First-principles data

TlYSe2 in R3m / hybrid DFT (HSE06) / calculated smallest valence-to-conduction band separation at the same k-point: 2.77 eV / calculated band-gap energy (incl. SOC): 1.45 eV
Na2LiICl4 in C2/m / G0W0 with spin-orbit coupling / calculated energy band gap: 3.82 eV
KIr2Ge2 in P4/mmm / DFT (r2SCAN) / cell volume per atom: 20.2 Å^3/atom
ZnInAlO4 in R3m / DFT (PBEsol) / softest optical mode frequency at q = 0 (negative if unstable): 92.36 cm^-1 / lattice thermal conductivity (κ_xx + κ_yy + κ_zz)/3 at 300 K: 22.99 W m⁻¹ K⁻¹ / phonon thermal conductivity κ_ph in the plane normal to c at 300 K: 26.11 W m⁻¹ K⁻¹ / κ_ph ∥ c at 300 K: 16.75 W m⁻¹ K⁻¹ / Tr(κ_L)/3 at 300 K with zero isotopic mass variance: 23.51 W m⁻¹ K⁻¹
TlIF in C2/m / hybrid DFT (HSE06) / calculated energy band gap: 3.09 eV
SrZn5 in P6/mmm / r2SCAN+rVV10 / cell volume per atom: 17.9 Å^3/atom; vs experiment: SrZn5 (Pnma): volume = 19.59 Å³/atom (diffraction)
C3 Hf2 Ti1 in P-3m1, No. 164 / DFT (PBEsol) / ΔH_f: -0.94 eV atom⁻¹
ordered Sn0.75Si0.25O2 in R-3, No. 148 / HSE06@PBE (remark: doubtful: the k-points may have missed a band edge, or a crossing of bands) / calculated energy band gap: 2.97 eV
fluorite-type nickel disilicide, shear strain of +4.5% between the [001] and [110] directions / DFT (r2SCAN) / softest optical mode frequency at q = 0 (negative if unstable): 297.8 cm^-1 / λ: 0.285 / electronic MFP λ_e (T = 300 K): 13.76 nm
B1 N2 P1 in Pmn21, No. 31 / hybrid DFT (HSE06) / calculated energy band gap: 2.47 eV
PbICl (lead chloride iodide) in P4/nmm, No. 129 / r2SCAN+rVV10 / bulk modulus: 36 GPa
CaF2 (calcium fluoride) in Fm-3m, No. 225, -2% (001) biaxial strain / hybrid DFT (HSE06) / calculated energy band gap: 9.58 eV; vs experiment: unstrained CaF2 (fluorite, Fm-3m): band gap = 12.0 eV
Mg1 Sc2 in I4/mmm, No. 139 / DFT (r2SCAN) / net magnetic moment μ: 0.38 Bohr magnetons per atom
orthorhombic barium iodide in Pnma, No. 62, without spin polarization / DFT (PBE) / ΔH_f: -1.82 eV atom⁻¹; vs experiment: BaI2 (PbCl2 type, Pnma): formation enthalpy = -605 kJ/mol
Pt in Fm-3m, (110) surface, 8.4 Å film / DFT (PBE) / density of states within about 0.2 eV of the Fermi energy: 2.072 states/eV per atom
PbNbSe2 in P63/mmc / DFT (r2SCAN) / intrinsic resistivity at 300 K: 46.0 micro-ohm cm
CoSn-type NiIn / DFT (r2SCAN) / bulk modulus: 118 GPa
Na2BeO2 (sodium beryllate) in I4/mmm, No. 139 / SevenNet-l3i5 (machine-learned potential) / stiffness matrix element C44: 11.86 GPa / Poisson's ratio (Hill): 0.294 / polycrystalline longitudinal sound velocity: 5.951 km s⁻¹ / polycrystalline shear wave velocity: 3.214 km s⁻¹ / elastic-constant Debye temperature T_D: 452.5 K
Pd3 Sb1 in Fm-3m, No. 225 / PBEsol, harmonic / lowest Γ-point optical phonon frequency (PBEsol, negative if imaginary): 131 cm^-1 / highest Γ-point phonon frequency without LO-TO splitting (PBEsol): 186 cm^-1 / lowest phonon frequency at cell-doubling q-points (PBEsol, negative if imaginary): -49 cm^-1 / GGA-PBEsol frequency of the leading phonon instability (negative, 0 if absent): -49 cm^-1 / ω_max (PBEsol phonons): 197 cm^-1
CsCdP in P63/mmc / hybrid DFT (HSE06) / calculated smallest valence-to-conduction band separation at the same k-point: 0.96 eV / calculated density: 4.65 g/cm^3 / formation energy ΔE_cp relative to the most competing phases: 13 meV atom⁻¹
SiC (silicon carbide) in P3m1, No. 156, -2% strain applied along the [1-100] axis / Tersoff (force field) / cell volume per atom: 10.4 Å^3/atom; vs experiment: unstrained SiC (R3m): volume = 10.33 Å³/atom (diffraction)
Mn4Fe5Co in P4mm / DFT (r2SCAN) / calculated density: 7.37 g/cm^3 / cohesive energy E_c: 4.12 eV atom⁻¹ / electronic density of states at the Fermi level N(E_F): 0.65 per eV per atom
Hg2 Mg1 Te3 in I-4m2, No. 119 / PET-OMAD-S (machine-learned potential) / softest optical mode frequency at q = 0 (negative if unstable): 10.91 cm^-1
Pt2 Th1 in Pnma, No. 62 / DFT (PBE) / calculated energy band gap: 0.00 eV; vs experiment: Pt2 Th1 (I4/mmm): band gap = 0 eV (metallic, no gap)
chalcopyrite copper gallium sulfide in I-42d, No. 122 / r2SCAN, of the electrons alone, at long wavelengths / refraction index: 2.725 / birefringence magnitude: 0.008; vs experiment: refractive index = 2.67 (chalcopyrite), size of the birefringence = 0.0057 (ne < no)
Fe1 Ir1 Mn2 in P4/mmm, No. 123 / DFT (r2SCAN) / net magnetic moment μ: 0.65 Bohr magnetons per atom
Li6Zn2O5 in C2/m / r2SCAN+rVV10 / net magnetic moment μ: 0.00 Bohr magnetons per atom
Rb2BaSnPo4 in I-42m / r2SCAN+rVV10 / cell volume per atom: 41.3 Å^3/atom
Be1 F6 Lu1 Rb1 in P21/m, No. 11 / DFT (r2SCAN) / net magnetic moment μ: 0.00 Bohr magnetons per atom
As2 In1 O8 Y1 in I-4m2, No. 119 / hybrid DFT (HSE06) / net magnetic moment μ: 0.00 Bohr magnetons per atom
N6 Nb2 Ti3 V1 in Amm2, No. 38, +1.5% (001) biaxial strain / PET-OMat-S (machine-learned potential) / cell volume per atom: 10.1 Å^3/atom
Bi1 Cd1 Cl1 O2 in P21/m, No. 11 / r2SCAN+D4 / net magnetic moment μ: 0.00 Bohr magnetons per atom